DFT results

| Formula | Space group | Case | Functional | Remark | Result | measured |
|---|---|---|---|---|---|---|
| AuAgCl4 | C2/c, monoclinic | - | r²SCAN+rVV10 | - | elastic constant (C44) 10.8 GPa; elastic constant (C55) 9.4 GPa; elastic constant (C66) 5.0 GPa; elastic constant (C15) -5.3 GPa; elastic constant (C25) 1.3 GPa; elastic constant (C35) -4.6 GPa | - |
| 1L-HfNI/1L-CdI2 | - | - | r²SCAN+rVV10 | - | binding energy 11.8 meV/Å²; spacing 3.84 Å; interface dipole -0.000593 eV | - |
| MgSrAsO4F | C2/c, monoclinic | - | SevenNet-l3i5 (machine-learned potential) | - | bulk modulus 76 GPa | - |
| a-O60Y40 | - | Ge on the Y site | DFT-HSE06 | this method missed its lab check; a learned potential made the glass | standard deviation over sites of the vertical level above valence band (charge 0 to +1) 0.44 eV; standard deviation over sites of the vertical level above valence band (charge 0 to -1) 0.35 eV; standard deviation over sites of the vertical level above valence band (charge -1 to 0) 0.30 eV | - |
| AlGa2N3 | Cc, monoclinic | P on the N site (site 2 of 3), sublattice concentration 1/24 | DFT-HSE06 | - | calculated widest gap near the Fermi level 3.381 eV; calculated gap between filled and empty levels 3.381 eV | AlGa2N3 (alloy, P63mc): band gap 4.09 eV (film, photoluminescence peak) |
| Mg3HfNi4 | P4/mmm | - | DFT-r2SCAN | - | electrons per atom (filled shells, Hf 5d) 3.3; band centre from the Fermi level (filled shells, Hf 5d) -2.96 eV; electrons per atom (filled shells, Ni 3d) 9.0; band centre from the Fermi level (filled shells, Ni 3d) -1.93 eV | - |
| Zn4P6S18 | C2/m, monoclinic | F on the S site, Wyckoff 8j, (x, y, z) = (0.08, 0.35, 0.34), defect E_f minimized over growth conditions | r²SCAN+rVV10 with HSE06 band edges | - | formation energy with Fermi level in mid gap 1.37 eV | - |
| CaMn2F6 | P42/mnm | - | r²SCAN+U | - | rms displacement at 298 K (Ca, c) 0.087 Å; rms displacement at 298 K (Ca, perpendicular to c) 0.109 Å; rms displacement at 298 K (Mn, c) 0.084 Å; rms displacement at 298 K (Mn, perpendicular to c) 0.100 Å; rms displacement at 298 K (F, c) 0.109 Å; rms displacement at 298 K (F, perpendicular to c) 0.139 Å | - |